Within SevenNet-0 (machine-learned potential), the (001) ScIrAl2 surface [Cmcm] (3.5 Å film) is found to have a surface energy of 1.6 J/m2. Substitutional Ni on the Bi site (Ni_Bi) in SrBi2O4 [C2/m] (site 4i at 0.42 0 0.73, in the growth that favours it most) was studied in r2SCAN+rVV10 with HSE06 band edges (remark: further charges may be stable), where its formation energy with Fermi level in mid gap equals 1.22 eV. Hf6RhBi2 [P-62m] was studied in DFT (r2SCAN) (remark: metallic, and in good metals electrons carry most of the heat), where its bulk over shear modulus equals 1.96, its longitudinal sound speed equals 3.94 km/s, its transverse sound speed equals 2.17 km/s, its mean sound speed equals 2.42 km/s, its Debye temperature equals 258 K and its minimum lattice thermal conductivity equals 0.59 W/(m K). Within hybrid DFT (HSE06), the (100) In2AlN3 surface [Cmc21] (terminated by In over N, from the bulk band edges) is found to have a surface ionization energy of 5.8 eV. Within r2SCAN+rVV10, BaGa2As2 [P21/c] (at 600 K) is found to have a cubic forces at classical thermal displacements percent of harmonic of 28, a four phonon percent of heat carrying phonons scattering of 9 and a tunnelling percent of conductivity of 16. CsMnRuCl6 [P312] was studied in r2SCAN+U+rVV10, where its magnetisation equals 0.17 T. Within MS2, B1 TiC is found to have an isotropic shear modulus of 197 GPa, an isotropic Young's modulus of 475 GPa, an isotropic Poisson's ratio of 0.203, an elastic constant C11 of 560 GPa, an elastic constant C12 of 120 GPa and an elastic constant C13 of 120 GPa. Measurements on TiC (Fm-3m) find a shear modulus of 182 GPa (isotropic average of measured elastic constants), a Young's modulus of 462 GPa (298 K, average value), a Poisson's ratio of 0.191 (NaCl type, 293 K), a C11 of 500 GPa (NaCl structure) and a C12 of 113 GPa (NaCl structure). Within DFT (r2SCAN), CoRuAl2 [P4/mmm] is found to have a colour CIELAB (L*) of 75, a colour CIELAB (a*) of -4, a colour CIELAB (b*) of 3 and a colour CIELAB (C*) of 5. RhGe4P4 [P1] was studied in DFT (r2SCAN), where its nearest neighbours (Ge–P) equals 2.31 Å and its nearest neighbours (Rh–P) equals 2.40 Å. Within DFT (r2SCAN), La3Zn8Al3 [Immm] is found to have a shear modulus of 39.8 GPa, a Young's modulus of 101 GPa, a Poisson ratio of 0.27, a density of 6.13 g/cm³, a hydrostatic bulk modulus of 72.7 GPa and a universal anisotropy index of 0.92. monolayer GeSe on Pd(100) was studied in r2SCAN+rVV10 (remark: the sheet didn't stay whole), where its unrelaxed work of separation equals 3.08 J/m², its work function of the contact equals 5.17 eV and its change of vacuum level on adding the sheet equals -0.971 eV. Ti2Nb3 [R-3m] was studied in SevenNet-0 (machine-learned potential), where its lowest optical phonon at the zone centre (negative if imaginary) equals 89.04 cm⁻¹. Within DFT (r2SCAN), Bi2PdNpO8 [C2/m] is found to have a nearest neighbours (Np–O) of 1.84 Å, a nearest neighbours (Pd–O) of 1.99 Å and a nearest neighbours (Bi–O) of 2.24 Å. Within G₀W₀@r2SCAN, YHf4N4 [I4/m] is found to have a lifetime of electrons at 2 eV by G0W0 of 8.2 fs, an inelastic mean free path of electrons at 2 eV by G0W0 of 4.4 nm, an inelastic mean free path of electrons at 5 eV by G0W0 of 0.8 nm, a lifetime of holes at 2 eV by G0W0 of 4.7 fs and an inelastic mean free path of holes at 2 eV by G0W0 of 1.9 nm. Within DFT (PBEsol), Tl2Se [P-3m1] (on the lattice of In2Se) is found to have a lowest optical phonon at the zone centre (negative if imaginary) of 70.92 cm⁻¹. Within DFT (r2SCAN), K2Ag2GeS4 [Fddd] is found to have a rms displacement along one axis at 298 K (K) of 0.189 Å, a rms displacement along one axis at 298 K (Ag) of 0.181 Å, a rms displacement along one axis at 298 K (Ge) of 0.117 Å and a rms displacement along one axis at 298 K (S) of 0.139 Å. monoclinic Cr3Te4 was studied in r2SCAN+rVV10, where its bulk modulus equals 57 GPa. In the lab, Cr3Te4 (C2/m) shows a bulk modulus of 43 GPa (powder, synchrotron XRD in diamond anvil cell to 30 GPa). Within r2SCAN+D3(BJ), TiSTe [P3m1] (+1.2% biaxial strain in the (0001) plane) is found to have a strain normal to the (0001) plane of -0.702 %. Within DFT (r2SCAN), a HfSi2 contact to Si(110), with interfacial As is found to have an interface energy of 1.08 J/m². Cu3SCl2 [Imm2] was studied in DFT (r2SCAN), where its shear modulus equals 15 GPa and its Young's modulus equals 42 GPa. Within r2SCAN+rVV10, the 119Sn Mössbauer effect in La2SnSb4 [P-4m2] is found to have an isomer shift against CaSnO3 or SnO2 (Sn) of 2.80 mm/s, a quadrupole splitting (Sn) of 0.05 mm/s, a field gradient Vzz (Sn) of -0.59 ×10²¹ V/m² and a field gradient's asymmetry (Sn) of 0.00. Within DFT (r2SCAN), BaPd2Pt6HgSi8 [P1] is found to have a density of 9.93 g/cm³, an energy above competing phases of 31 meV/atom, a cohesive energy of 5.25 eV/atom and a states at Fermi level of 0.16 per eV per atom. Within hybrid DFT (HSE06), Au3Cu [Pm-3m] (-2% biaxial strain in the (110) plane) is found to have a lowest optical phonon at the zone centre (negative if imaginary) of 79.04 cm⁻¹. the (110) Zr2MoIn surface [P4/mmm] was studied in DFT (r2SCAN), where its adsorption energy of whole NH3 in r2SCAN equals -1.09 eV. Substitutional N on the O site (N_O) in TaVO5 [P21/c] (site 4e at 0.2 0.25 0.37, in the growth that favours it most) was studied in r2SCAN with HSE06 band edges, where its formation energy with Fermi level at valence band top (charge +2) equals 0.23 eV, its formation energy with Fermi level at valence band top (charge 0) equals 3.86 eV and its formation energy with Fermi level at valence band top (charge -1) equals 5.54 eV. Within r2SCAN+rVV10, La6As3P2Te [C2/m] is found to have an energy of formation of -1.9 eV/atom. Within DFT (r2SCAN), Eu2RhIrSn4 [Amm2] is found to have a field gradient Vzz (Rh) of -3.96 ×10²¹ V/m² and a field gradient's asymmetry (Rh) of 0.92. InIrO4 [P2/c] was studied in DFT (r2SCAN), where its sizes of spin moments (with spin-orbit coupling, Ir) equals 0.58 μB. Within OFR2, B2 CoSi is found to have a net moment of 0.4 μB/atom. HgBeF4 [I41/amd] was studied in DFT (r2SCAN), where its energy of formation equals -2.5 eV/atom. Within DFT (r2SCAN), YPtP [P-6m2] is found to have a root mean square Fermi speed of 0.61 ×10⁶ m/s, a coupling weighted logarithmic mean phonon energy of 15 meV, a coupling weighted root mean square phonon energy of 19 meV, a lambda times mean square phonon energy of 150 meV², a phonon energy below which half of lambda lies of 15 meV and a highest phonon energy of 46 meV. Cr2MnGa [Imm2] was studied in DFT (r2SCAN), where its quadrupole coupling size (Ga) equals 7.74 MHz and its highest NQR line (Ga) equals 4.11 MHz.